Simulation summary

BaZn4 (I4/mmm) was studied in r²SCAN, where its E_f equals -0.19 eV per atom. Within r2SCAN+rVV10 with HSE06 band edges, P63mc InN(0001)A on P-3m1 Ge2Sb2Te5(0001) is found to have a VBO (film relative to the substrate) of -1.43 eV and a CBO (film relative to the substrate) of -1.08 eV. Within r²SCAN, AgC2La2 (C2/c) is found to have a CIE L* of 74, a CIELAB a* (+ red, − green) of -2, a CIELAB yellow-blue coordinate b* of 18 and a C* of 18. Within r2SCAN+rVV10, ZrTe3 (P21/m) is found to have a V/N of 29.5 Å³ per atom. In experiments on it, the volume is 28.95 Å³/atom (293 K, diffraction).